InZn₂PdSr in Imm2 / r2SCAN / interband ε2 at 3 eV 4.6 / interband ε2 at 5 eV 4.1
P4/nmm InBi(102) on Pnma YScO3(110) / r2SCAN+rVV10 with HSE06 band edges (remark: this method failed a lab check: a barrier's change between two metals on one substrate) / Schottky barrier height for electrons 2.87 eV / Schottky barrier height for holes 3.44 eV
HoNaSe₂ (101̄4) surface in R3̄m, terminated by HoNaSe2 over HoNaSe2, from the bulk band edges / r2SCAN+rVV10 (remark: 4f levels left out) / surface electron affinity 3.07 eV
AgZnGaS3 in Cm / r2SCAN / calculated E_gap 1.25 eV
ZnSr₂O₂Br₂ in C2/m / AM05 / lowest zone-centre optic mode frequency (negative when imaginary) 62.43 cm⁻¹
ReSm₃O₇ in Amm2 / r2SCAN / density of states effective mass for electrons 7.9 m_e / effective density of states in the conduction band at 300 K 5.6e+20 per cm³ / energy distance to the next-lowest conduction band with the same spin orientation 0.63 eV / effective mass (holes) 3.1 m_e / hole density-of-states effective mass 3.0 m_e / valence-band effective DOS at 300 K 1.3e+20 per cm³
NbIBrCl2 in Immm / HSE06 / calculated direct band gap 1.96 eV / calculated band gap in the presence of spin-orbit coupling 1.86 eV / calculated smallest same-k valence-to-conduction gap with SOC 1.86 eV
monoclinic NbAlO₄ in C2/m, W_Nb / DD-RSH-CAM / donor level (+/0) above Ev 3.99 eV / donor level (+/0) below Ec 2.24 eV
ZnBiO₃ in R3 / r2SCAN / powder d_eff 28.4 pm/V / d_max for E(2ω) ∥ E(ω) 40.9 pm/V / Miller δ 0.174 pm/V
AlLiPdSc in F4̄3m, using the ScNiLiAl cell parameters / BEEF-vdW / DOS within ~0.2 eV of EF 0.810 states/eV per atom / Fermi-surface average of vF 2.940 10⁵ m/s
pyrochlore Sn₂Sm₂O₇ / r2SCAN (remark: 4f levels left out) / bandgap pressure coefficient αP 42.7 meV/GPa / calculated volume deformation potential of the band gap aV -7.89 eV / calculated direct-gap volume deformation potential aV -7.89 eV / bulk modulus B 185 GPa [observed: bulk modulus = 193.8 GPa (powder, ultrasonic resonance)]
Au₂Na₃KP₂ in Pm / r2SCAN / effective hole mass parallel to b 0.67 m_e / effective mass of holes at 10° to the c-axis 0.98 m_e / hole effective mass at 10° from the normal to the bc plane 2.0 m_e
BSe in P3̄m1 / r2SCAN and r2SCAN+rVV10 / static relative permittivity 7.1
CaGeN₂ in Pna2₁ / r2SCAN / bulk modulus B 107 GPa
UCr₂Cs₂Se₆ in C2/m, 600 K / r2SCAN+rVV10 / median mean free path of heat-carrying phonons 9.0 nm / median heat-carrier speed 1.7 km/s / τ_median of heat-conducting phonons 4.7 ps
Ta₂BaO₆ in P3̄1m, free holes / HSE06 + SOC / maximum S²σ/τ at 300 K for abs(S) ≥ 100 μV/K 4.2 ×10¹⁰ W/(m K² s)
Ni₃Li₂As in R3̄m / LDA (remark: doubtful: it includes the strain energy of another functional's geometry) / enthalpy of formation -0.32 eV atom⁻¹
AsSBr in P2₁/m / AFQMC / cohesive energy 2.745 eV atom⁻¹
Ga₅Pt₂Sr in Immm / r2SCAN / DOS at EF 0.26 per eV per atom
cubic CdSe(110) with a Ti(0001) overlayer / r2SCAN+rVV10 / minimum distance across the interface d_min 2.49 Å / interfacial dipole energy 0.35 eV
CoCaF₄ in I4/mcm / HSE06 / calculated E_gap 5.32 eV
NiPdF5 in P-1 / r2SCAN+U / C44 27.7 GPa / C55 37.1 GPa / C66 17.8 GPa / C14 13.1 GPa / C15 13.4 GPa / C16 13.2 GPa
RhAg4Zn5 in P4/mmm / r2SCAN / reflectivity (450 nm) 56 % / reflectivity (550 nm) 70 % / reflectivity (633 nm) 80 % / reflectivity (650 nm) 81 %
La₄Sr₃O₉ in R3 / r2SCAN / number of 5d electrons per lanthanum atom in filled states 1.3 / occupied La 5d band center relative to the valence band maximum -1.78 eV / number of 4f electrons per lanthanum atom in filled states 0.2 / occupied La 4f band center relative to the valence band maximum -0.97 eV / number of 2p electrons per oxygen atom in filled states 4.9 / occupied O 2p band center relative to the valence band maximum -1.23 eV